{"compound": "Cu2MnAl Heusler alloy", "space_group": "Fm-3m", "observed": "saturation moment per atom = 0.95 μB (moment per Mn)", "method": "vdW-DF-cx", "net magnetization [Bohr magnetons per atom]": 0.86}